Within DFT (r2SCAN), Ba2MoO5 [Pna21, No. 33] is found to have an isochoric heat capacity (50 K) of 43.2 J/(mol K), an isochoric heat capacity (100 K) of 86.4 J/(mol K), an isochoric heat capacity (200 K) of 136.0 J/(mol K), an isochoric heat capacity (298 K) of 160.8 J/(mol K), an isochoric heat capacity (600 K) of 187.2 J/(mol K) and an isochoric heat capacity (1000 K) of 195.2 J/(mol K). Within PBEsol+DMFT, TaV2N [C2/m] is found to have an electronic heat capacity coefficient γ of 6.868 mJ/(mol K²). Mo2RhAl [Pmmm, No. 47] was studied in PBEsol+DMFT, where its electronic heat capacity coefficient γ equals 7.008 mJ/(mol K²). CrPd4Au2 [P1, No. 1] was studied in DFT (r2SCAN), where its energy above hull equals 29 meV/atom, its cohesive energy equals 3.94 eV/atom, its states at Fermi level equals 0.90 per eV per atom, its unenhanced Sommerfeld coefficient equals 14.77 mJ/(mol K²), its density equals 13.25 g/cm³ and its formation energy with spin-orbit coupling equals -0.126 eV/atom. Within r²SCAN+rVV10, C4H10CdCl4F6N2 [C2/c, No. 15] is found to have a vibrational entropy (50 K) of 84 J/(mol K), a vibrational entropy (100 K) of 194 J/(mol K), a vibrational entropy (200 K) of 362 J/(mol K), a vibrational entropy (298 K) of 486 J/(mol K), a vibrational entropy (600 K) of 764 J/(mol K) and a vibrational entropy (1000 K) of 1023 J/(mol K). Within DFT (r2SCAN), Pd2PtSn4 [C2/m] is found to have an energy above hull of 52 meV/atom, a cohesive energy of 4.27 eV/atom, a states at Fermi level of 0.37 per eV per atom, an unenhanced Sommerfeld coefficient of 6.09 mJ/(mol K²), a density of 9.84 g/cm³ and a formation energy with spin-orbit coupling of -0.410 eV/atom. Within DFT (r2SCAN), Ca2N2S [C2/c] is found to have a vibrational entropy (50 K) of 8.0 J/(mol K), a vibrational entropy (100 K) of 34.0 J/(mol K), a vibrational entropy (200 K) of 88.5 J/(mol K), a vibrational entropy (298 K) of 128.5 J/(mol K), a vibrational entropy (600 K) of 207.0 J/(mol K) and a vibrational entropy (1000 K) of 268.0 J/(mol K). Within DFT (r2SCAN), α-quartz silica (SiO2) [P3221, No. 154] is found to have a volume at 300 K of 12.81 Å³/atom, a density at 300 K of 2.60 g/cm³, a static bulk modulus of 38 GPa, a bulk modulus at 0 K of 38 GPa, a bulk modulus at 300 K of 38 GPa and a heat capacity at constant pressure at 300 K of 44.4 J/(mol K). Experiment gives SiO2 (P3221) a volume of 13.03 Å³/atom (diffraction), a density of 2.649 g/cm³ (quartz, 298 K), a bulk modulus of 37 GPa (α-quartz) and a heat capacity of 44.4 J/(mol K) (298.15 K, evaluated compilation).